Computed values

palladium platinum germanide (PdPt2Ge4) (space group #12) by r²SCAN => states at Fermi level with spin-orbit coupling 0.30 per eV per atom
CoC6O2N6H8 (space group #12) by r2SCAN+rVV10 => volume 10.4 Å³ per atom [experimental value: volume = 10.98 Å³/atom (293 K, diffraction)]
Ru3Pt2Ni intermetallic (space group #123), (100)-plane biaxial strain: -0.75% by WC => density of states within about 0.2 eV of the Fermi level 1.291 states/eV per atom
CaZrPd2 (space group P4/mmm) by r²SCAN => states at the Fermi level per eV per atom of its element (Ca 3d) 0.44, states at the Fermi level per eV per atom of its element (Zr 4d) 1.07, states at the Fermi level per eV per atom of its element (Pd 4d) 0.18
VRu6Ga5 intermetallic (space group #71) by r²SCAN => net magnetic moment 0.00 μB per atom
barium strontium oxide (BaSr2O3) (space group #71), hole transport by HSE06 with spin–orbit coupling => highest power factor over relaxation time (300 K) 52 ×10¹⁰ W/(m K² s), highest power factor over relaxation time (600 K) 74 ×10¹⁰ W/(m K² s), highest power factor over relaxation time (900 K) 85 ×10¹⁰ W/(m K² s)
ordered Ga0.5Al0.5P (space group #160), Al_i defect, growth conditions giving the lowest defect formation energy by r2SCAN with HSE06 band edges (remark: further charges may be stable) => formation energy with Fermi level at valence band top (charge +3) 0.38 eV, formation energy with Fermi level at valence band top (charge +2) 1.37 eV
Ca9O2F14 (space group #147) by r²SCAN => elastic constant (C11) 130 GPa, elastic constant (C12) 55.0 GPa, elastic constant (C13) 60.6 GPa, elastic constant (C33) 117 GPa, elastic constant (C44) 38.2 GPa, elastic constant (C14) -1.3 GPa
TiTa2Rh9 intermetallic (space group #123) by r²SCAN => plasma frequency 5.36 eV, rms Fermi velocity 5.51 ×10⁵ m/s, resistivity times mean free path 9.90 ×10⁻¹⁶ Ω m², lowest plasma frequency 5.09 eV, highest plasma frequency 5.49 eV, resistivity times mean free path along best axis 9.24 ×10⁻¹⁶ Ω m²
Ge2Sb2Se5 (space group P-3m1) by r2SCAN with spin–orbit coupling (remark: The undoped crystal's own electrons and holes change the coefficient by 10 μV/K or more up to 10²⁰ per cm³ at 300 K, up to 10²⁰ at 600 K and up to 10²⁰ at 900 K, and the second set's often at heavier doping and lower temperature too. Those values, of which some even have their sign reversed, hang on the overlap, and on giving electrons and holes the same relaxation time. r2SCAN can close a real gap. HSE06 gives these bands no gap) => undoped carriers of each sign (300 K) 4.5e+19 per cm³, undoped carriers of each sign (600 K) 1e+20 per cm³, undoped carriers of each sign (900 K) 1.8e+20 per cm³
boron monoselenide (BSe) (space group #166) by HSE (remark: doubtful: it includes the strain energy of another functional's geometry) => formation energy -0.22 eV per atom
ZrNi2Ir intermetallic (space group #59) by r²SCAN => mean Bader charge (Zr) 1.71 e, mean Bader charge (Ni) -0.26 e, mean Bader charge (Ir) -1.20 e
VMo11 (space group Immm) by r²SCAN => width of hyperbolic range 0.00 eV, mean interband ε2 from 800 to 2500 nm 24
Mg2ZnC3N6 (space group C2/m), at 4 GPa by HSEsol => calculated band gap 4.32 eV
TaRu on Si(001) by r2SCAN with HSE06 band edges (remark: this method failed its lab check) => electron barrier 0.55 eV, hole barrier 0.57 eV
Zn2Ge3O8 (space group C2/m) by r²SCAN => mean phonon frequency (Zn) 179 cm-1, mean phonon frequency (Ge) 285 cm-1, mean phonon frequency (O) 502 cm-1
magnesium zinc tungsten nitride (Mg2ZnWN4) (space group #121) by r²SCAN => strongest infrared line 715 cm-1, strongest infrared line's intensity 3825 km/mol, total infrared intensity 7871 km/mol, highest polar longitudinal frequency 848 cm-1
lithium tetrachlorogallate (LiGaCl4) (space group #14), hole transport by r2SCAN with spin–orbit coupling (remark: The holes are so heavy that they may hop rather than move in bands, which the calculation assumes) => Seebeck coefficient at 600 K (doping 1e+18 per cm³) 814 μV/K, Seebeck coefficient at 600 K (doping 1e+19 per cm³) 615 μV/K, Seebeck coefficient at 600 K (doping 1e+20 per cm³) 417 μV/K, Seebeck coefficient at 600 K (doping 1e+21 per cm³) 222 μV/K
Ti4InPb intermetallic (space group #12), 2/2 SL by r²SCAN => volume 18.8 Å³ per atom
potassium lead oxide (K6Pb2O5) (space group #2), (101) surface plane, outermost layer KPbO, subsurface O by r²SCAN => outer atoms move out from slab middle (O) -0.26 Å, outer atoms move out from slab middle (Pb) -0.06 Å, outer atoms move out from slab middle (K) 0.00 Å
melt-quenched amorphous Ni71P23Si6 by r²SCAN (remark: a learned potential made the glass) => harmonic heat capacity (100 K) 0.243 J/(g K), harmonic heat capacity (150 K) 0.336 J/(g K), harmonic heat capacity (200 K) 0.390 J/(g K), harmonic heat capacity (250 K) 0.421 J/(g K), harmonic heat capacity (300 K) 0.441 J/(g K), harmonic heat capacity (400 K) 0.463 J/(g K)
beta-Mg2P2O7 (space group C2/m), interstitial Mg by r2SCAN with HSE06 band edges (remark: further charges may be stable) => transition level above valence band (+2/0) 4.94 eV, transition level below conduction band (+2/0) 2.56 eV
Cu4ZnAl (space group C2/m) by BEEF-vdW => density of states within about 0.2 eV of the Fermi level 0.276 states/eV per atom
BaAu2Al2 intermetallic (space group #15) by r²SCAN => permittivity at 633 nm (ε1) -2.8, permittivity at 633 nm (ε2) 15